Simulation summary

## Ba1 Cu2 O2 (I41/amd, tetragonal)
r2SCAN+rVV10 results
B_0: 80 GPa

## N1 V3 (P6322, hexagonal)
r²SCAN results
DOS within ~0.2 eV of E_F: 1.120 states/eV per atom

## film of Ni2Ga3 on GaAs (110)
r2SCAN with HSE06 band edges results
remark: this method failed its lab check
Schottky barrier Φ_n: 0.67 eV
Schottky barrier Φ_p: 0.56 eV

## Bi2Sn2Te5 (P-3m1)
r2SCAN+rVV10 results
net magnetization: 0.00 μB per atom

## VFe3 (Fm-3m)
r²SCAN results
net magnetization: 1.36 μB per atom

## Co3 Ga2 Ge1 (Cmmm, orthorhombic), (131) facet
r²SCAN results
surface energy: 1.34 J/m²

## Mg1 Te1 (P42/mnm, tetragonal)
WC results
atomic volume: 34.9 A^3/atom
measured: Mg1 Te1 (P63mc): volume 32.42 Å³/atom (diffraction)

## AlVO4 (C2/m)
HSE results
calculated band gap E_g: 4.08 eV

## CuAuIn2Se4 (I-42m), electrons
HSE06 + spin-orbit coupling results
900 K Seebeck coefficient when doped to 1e+18 carriers per cubic centimeter: -101 μV/K
900 K Seebeck coefficient when doped to 1e+19 carriers per cubic centimeter: -116 μV/K

## Hg4 Se2 Sn1 Te3 (Imm2, orthorhombic)
PET-OMAD-S (machine-learned potential) results
enthalpy of formation: -0.15 eV per atom

## Li2Ti6O13 (C2/m), Ti vacancy, site 4i at 0.23 0 0.77, in the growth that favours it most
r2SCAN with HSE06 band edges results
remark: further charges may be stable
formation energy at the VBM for charge state +4: 0.47 eV
formation energy at the VBM for charge state +3: 1.33 eV
formation energy at the VBM for charge state +2: 2.50 eV
formation energy at the VBM for charge state +1: 3.88 eV
formation energy at the VBM for charge state 0: 5.34 eV
formation energy at the VBM for charge state -1: 6.52 eV

## B6As (01-12) covered by Ti2AlN (0001)
r2SCAN+rVV10 results
shortest distance across the interface: 2.28 Å
interface dipole Δ: 0.60 eV

## Cr2 O6 W1 (P-31m, trigonal), (21-30) facet
r²SCAN results
surface energy: 1.65 J/m²

## Br8 I2 Rb1 U1 (P-1, triclinic)
r2SCAN+rVV10 results
hull distance: 36 meV/atom
energy of cohesion: 2.87 eV per atom
density: 4.55 g/cm3
formation energy E_f calculated with spin–orbit coupling (SOC): -1.079 eV per atom

## C3 Hf1 Nb2 (P-3m1, trigonal), niobium-site tungsten, 1/8 substitution
HSE results
remark: doubtful: the cell isn't fully relaxed
energy of substitution: 1.74 eV

## BiSe2 (C2/m)
a photovoltaic cell's simulation (drift-diffusion, with HSE06's gap and AMSET on r2SCAN's bands) results
PCE under a 638 nm laser: 16.6 %
fill factor under 638 nm laser illumination: 71 %
I_sc per watt of incident laser power at 638 nm: 513 mA/W
Voc (638 nm laser): 0.46 V